Computed values

r2SCAN+rVV10 gives C30H28CuN8O6S2(010) surface in P-1 (outermost layer S, subsurface H and, on the other side, outermost layer 2 H, subsurface 2 C) a filled surface states above valence top of 0.97 eV and a mean tensile surface stress averaged over directions of 0.1 N/m.

hybrid DFT (HSE06) predicts that PbHfS3 in R3m has a calculated band gap of 1.5 eV.

HISS gives CaCuGe in P63/mmc (remark: doubtful: it relaxed to a cell whose proportions differ from the given one's by over 8%) a volume of 21 Å³/atom. Experimentally, CaCuGe (Pna21) has a volume of 19.46 Å³/atom (diffraction).

DFT (r2SCAN) gives HfCuSi in P4/nmm a states at the Fermi level of 0.31 per eV per atom.

DFT (r2SCAN) predicts that CoNi2Pt6 in P-1 has a field gradient Vzz (Co) of -3.77 ×10²¹ V/m², a field gradient's asymmetry (Co) of 0.37, a quadrupole coupling size (Co) of 38.3 MHz, a highest NQR line (Co) of 8.08 MHz, a field gradient Vzz (Ni) of 2.55 ×10²¹ V/m² and a field gradient's asymmetry (Ni) of 0.78.

r2SCAN+rVV10 gives SnAsI5 in P-1 an electrons per atom (filled shells, I 5p) of 5.1 and a band centre from the valence band top (filled shells, I 5p) of -2.22 eV.

an optimally tuned hybrid (PBE-based) gives Zn3Mo2O9 in P21/m a tuned share of exact exchange at short range of 23.9 % and a spread of the Wannier function that it's tuned on of 1.03 Å².

DFT (r2SCAN) gives MgRh3O6 in P2/m an elastic constant (C11) of 389 GPa, an elastic constant (C12) of 143 GPa, an elastic constant (C13) of 150 GPa, an elastic constant (C22) of 336 GPa, an elastic constant (C23) of 131 GPa and an elastic constant (C33) of 346 GPa.

DFT (r2SCAN) predicts that Cr2FeIr3 in Cmmm has a states at the Fermi level per eV per atom of its element (Cr 3d) of 0.62, a states at the Fermi level per eV per atom of its element (Fe 3d) of 0.39 and a states at the Fermi level per eV per atom of its element (Ir 5d) of 0.57.

hybrid DFT (HSE06) gives electrons in β′-As2Te3 in P21/m a Seebeck coefficient at 600 K (doping 1e+18 per cm³) of -529 μV/K, a Seebeck coefficient at 600 K (doping 1e+19 per cm³) of -349 μV/K, a Seebeck coefficient at 600 K (doping 1e+20 per cm³) of -188 μV/K and a Seebeck coefficient at 600 K (doping 1e+21 per cm³) of -68 μV/K.

r2SCAN and r2SCAN+rVV10 gives Bi3AlS6 in Cmc21 an electronic permittivity of 10.6, an ionic permittivity of 50.6, a refractive index of 3.25, a birefringence of 0.088, a reflectance below the gap of 0.281 and an electronic polarisability of 44.3 Å³ per formula unit.

DFT (r2SCAN) predicts that CoPd2(110) surface in Immm (10.9 Å thick) has a work function of 4.9 eV.

DFT (r2SCAN) gives Fe6ZnInN2 in R-3m a states at the Fermi level of 0.68 per eV per atom.

DD-r2SCANH+SOC gives K2TaNbO6 in Imm2 (+2% biaxial strain in the (010) plane) a calculated band gap of 4.5 eV. In the lab, unstrained KTa0.5Nb0.5O3 (alloy) shows a band gap of 3.6 eV.

RPA+ on r2SCAN's orbitals gives Cu migration by the interstitial mechanism in BN (zinc-blende, charge +1) (remark: this method missed its lab check) a migration barrier (in all three dimensions) of 0.41 eV.

r2SCAN with HSE06 band edges gives a F_S center in La2Cu2O2TeS in P4mm (in the growth environment that most promotes this defect) a formation energy with Fermi level at valence band top (charge +1) of 0.96 eV, a formation energy with Fermi level at valence band top (charge 0) of 2.59 eV and a formation energy with Fermi level at valence band top (charge -1) of 3.19 eV.